We ran DFT (PBEsol) on GaAg5Mn2 [Pbam, orthorhombic] (remark: not the ground state) and found that its bulk elastic modulus is 110 GPa.

When SnFeCdCuO5 [Pmn21, orthorhombic] is calculated with r2SCAN+U, the bulk elastic modulus is 160 GPa.

When half-Heusler CoTiSb is calculated with optB86b-vdW, the bulk elastic modulus is 150 GPa.

When rock-salt GeSe [Fm-3m, cubic] (under 2 GPa) is calculated with rev-vdW-DF2, the bulk elastic modulus is 68 GPa. Measurements on GeSe (Pnma) at ambient pressure find a bulk modulus of 37.9 GPa.

When VGa3O6 [R3, rhombohedral] is calculated with r2SCAN+U, the bulk elastic modulus is 231 GPa.

We ran rev-vdW-DF2, Reuss's bound, as under hydrostatic pressure on delafossite CrCuO2 and found that its bulk elastic modulus is 133 GPa. When it is measured, the bulk modulus is 156.7 GPa (powder, high-pressure X-ray diffraction).

We ran DFT (r2SCAN) on Ti3C2N [P-3m1, trigonal] and found that its bulk elastic modulus is 274 GPa.

When ordered Ba0.5Sr0.5TiO3 [R3m, rhombohedral] is calculated with r2SCAN+rVV10, the bulk elastic modulus is 143 GPa.

We ran r2SCAN+U on WLi4O5 [I4, tetragonal] and found that its bulk elastic modulus is 76 GPa.

When CrLiGeO4 [Imma, orthorhombic] is calculated with DFT (r2SCAN), the bulk elastic modulus is 150 GPa.

When Sc5RuPd4 [P4/mmm] is calculated with DFT (r2SCAN), the bulk elastic modulus is 127 GPa.

When Mo2VSi6 [C222] is calculated with DFT (PBEsol), the bulk elastic modulus is 210 GPa.

When monoclinic MnLi2O3 is calculated with r2SCAN+U, the bulk elastic modulus is 127 GPa.

When YZn4 [I4/mmm] is calculated with DFT (r2SCAN), the bulk elastic modulus is 86 GPa.

We ran r2SCAN+U on BaMn2FeSi2O9 [C2] and found that its bulk elastic modulus is 112 GPa.

When Nb2TaO6 [P42/mnm, tetragonal] is calculated with DFT (r2SCAN), the bulk elastic modulus is 243 GPa.